CuCoP2O7 in P1, no. 1 was studied in r²SCAN+U, where its cell volume per atom equals 11 A^3/atom. In experiments on it, the volume is 10.79 Å³/atom (293 K, diffraction). Within PET-OMat-S (machine-learned potential), MgSiSb2 in I-42d is found to have a cell volume per atom of 31 A^3/atom.